Computed values

According to PBE, CrHfTaO6 (Fdd2) has an atomic volume of 12.9 Å³/atom. In experiments on O2 V1 (P21/c), the volume is 9.84 Å³/atom (diffraction). At the r²SCAN+U level, O2 V1 (P2$_{1}$) shows an atomic volume of 9.8 Å³/atom.